{"formula": "intermetallic TaW3Co8", "sg": "P-4m2", "xc": "DFT (r2SCAN)", "net magnetic moment μ [Bohr magnetons per atom]": 1.29}
{"formula": "TlSbP2S6", "sg": "P21", "xc": "r2SCAN+rVV10 and r2SCAN", "wavenumber of the most intense Raman band [cm^-1]": 289, "percentage contribution of the strongest mode to the total integrated Raman intensity": 9, "absolute Raman efficiency of the dominant peak [×10⁻⁹ per cm per sr]": 1500, "total Raman efficiency S_tot [×10⁻⁹ per cm per sr]": 17000, "isotropic average of the electronic dielectric tensor": 6.62}
{"formula": "intermetallic Sr2Pd3AuZn4", "sg": "P-4m2", "xc": "DFT (r2SCAN)", "Im ε_inter at ħω = 3 eV": 6.0, "Im ε_inter at ħω = 5 eV": 3.1}
{"formula": "intermetallic MgTaIr2", "sg": "P4/mmm", "xc": "optPBE-vdW", "electronic density of states near the Fermi level (within about 0.2 eV) [states/eV per atom]": 0.664, "mean Fermi velocity ⟨vF⟩ [10⁵ m/s]": 4.259}
{"formula": "manganese molybdenum phosphide MnMoP2", "sg": "P6_3/mmc", "xc": "DFT (PBEsol)", "frequency of the lowest Γ-point optical mode (negative values denote imaginary frequencies) [cm^-1]": 139.1}
{"formula": "BaGa2O4", "sg": "P63", "xc": "DFT (r2SCAN)", "largest phonon frequency in the Brillouin zone [cm^-1]": 804, "mean vibrational frequency [cm^-1]": 332, "Debye characteristic temperature from the first moment of the phonon spectrum [K]": 637, "largest phonon band gap [cm^-1]": 82, "ZPVE [meV/atom]": 61.7, "specific heat capacity at constant volume cV (T = 298 K) [J g⁻¹ K⁻¹]": 0.400}
{"formula": "KAlO2", "sg": "I-42d", "xc": "MACE-MPA-0 (machine-learned potential)", "V/N [Å³/atom]": 15.0, "measured": "KAlO2 (Pbca): volume 14.35 Å³/atom (diffraction)"}
{"formula": "scheelite-type BaWO4", "case": "(110)-oriented surface, O-terminated, with O beneath, from the bulk band edges", "xc": "hybrid DFT (HSE06)", "surface electron affinity [eV]": 1.95}
{"formula": "Cu(BF4)F", "sg": "P4/n", "xc": "DFT (r2SCAN)", "ab-plane hole mass [m_e]": 4.8}
{"formula": "CuSF", "sg": "P-1", "xc": "DFT (r2SCAN)", "elastic shear modulus [GPa]": 27.1, "E [GPa]": 71.9, "negative ratio of transverse to axial strain": 0.33, "crystallographic density Dx [g/cc]": 4.49, "modulus of hydrostatic compression [GPa]": 67.3, "Ranganathan–Ostoja-Starzewski anisotropy index": 0.99}
{"formula": "Ag3BO3", "sg": "R-3c", "xc": "DFT (r2SCAN)", "electric field gradient Vzz at Ag [×10²¹ V/m²]": -17.4, "(Vxx − Vyy)/Vzz at the Ag site": 0.49, "electric field gradient Vzz at B [×10²¹ V/m²]": 2.62, "(Vxx − Vyy)/Vzz at the B site": 0.00, "absolute value of eQV_zz/h at the boron nucleus [MHz]": 2.57, "highest nuclear quadrupole resonance frequency of boron [MHz]": 1.28}
{"formula": "intermetallic LaAgCuGa3", "sg": "P-6m2", "xc": "PET-MAD-S 1.6 (machine-learned potential)", "formation energy per atom [eV/atom]": -0.40}
{"formula": "CrTeI", "sg": "Pmmn", "xc": "r2SCAN+rVV10", "I 5p orbital occupancy per atom": 5.3, "occupied I 5p band center relative to the Fermi level [eV]": -2.64}
{"formula": "La2Sc2Bi2P", "sg": "I4/mmm", "xc": "PET-MAD-S 1.6 (machine-learned potential)", "V/N [Å³/atom]": 28.8}
{"formula": "intermetallic HfMoSn4", "sg": "I4/mcm", "xc": "DFT (r2SCAN)", "abs. cross section per particle volume (small sphere in water, 400–700 nm) [μm²/μm³]": 11, "abs. cross section per particle volume (small sphere in water, 700–1350 nm) [μm²/μm³]": 2.9}
{"formula": "Na8Si7O18", "sg": "R-3m", "xc": "DFT (r2SCAN)", "ab-plane hole mass [m_e]": 6.8, "hole effective mass along [001] [m_e]": 10}
{"formula": "Ca4ZrN4", "sg": "P-1", "xc": "GW (G₀W₀@r2SCAN)", "calculated VBM–CBM gap [eV]": 2.26}
{"formula": "C17H14BrNO4", "sg": "P-1", "xc": "r2SCAN+rVV10", "absolute value of eQV_zz/h at the bromine nucleus [MHz]": 549, "highest nuclear quadrupole resonance frequency of bromine [MHz]": 275}
{"formula": "AgIn5Se4S4", "sg": "P-42m", "xc": "r2SCAN+rVV10", "K/μ": 2.30, "longitudinal sound velocity [km s⁻¹]": 3.30, "transverse sound velocity [km s⁻¹]": 1.73, "average sound velocity [km s⁻¹]": 1.93, "Debye characteristic temperature [K]": 192, "minimum lattice contribution to the thermal conductivity [W/mK]": 0.42}
{"formula": "Mg3Pt3In2", "sg": "P63/mcm", "xc": "DFT (r2SCAN)", "Mg–Pt nearest-neighbor distance [Å]": 2.67, "closest In–In contact distance [Å]": 2.81}
{"formula": "potassium neptunium sulfide K5NpS6", "sg": "C2/m", "xc": "r2SCAN+rVV10 shifted to the HSE06 gap", "calculated absorption onset energy minus bandgap [eV]": 0.13, "E_onset (direct absorption, α = 10/μm) [eV]": 2.37, "α_direct at λ = 589 nm [per μm]": 0.35, "theoretical maximum power conversion efficiency of a 0.5 μm thick solar cell from direct absorption [%]": 15.8}
{"formula": "Fm-3m HoN(100) on I-42m Cu2WS4(001)", "xc": "r2SCAN+rVV10 with HSE06 band edges", "remark": "4f levels left out", "valence-band edge of HoN above that of Cu2WS4 [eV]": 1.73, "conduction-band edge of HoN above that of Cu2WS4 [eV]": 0.25}
{"formula": "MgZn5S2Te4", "sg": "P3m1", "xc": "DFT (PBEsol)", "formation energy per atom [eV/atom]": -0.53}
{"formula": "Th2PON", "sg": "P3m1", "xc": "DFT (r2SCAN)", "formation energy per atom [eV/atom]": -2.57}